Crystal & Symmetry & Method & Estimated Ce³⁺ 5d→4f emission energy [eV] \\
\hline
Ca$_{2}$BeF$_{6}$ & C2/c & an estimate of Ce³⁺'s light (PBEsol ΔSCF and a learned potential's force constants, scaled to measurement) & 3.83 \\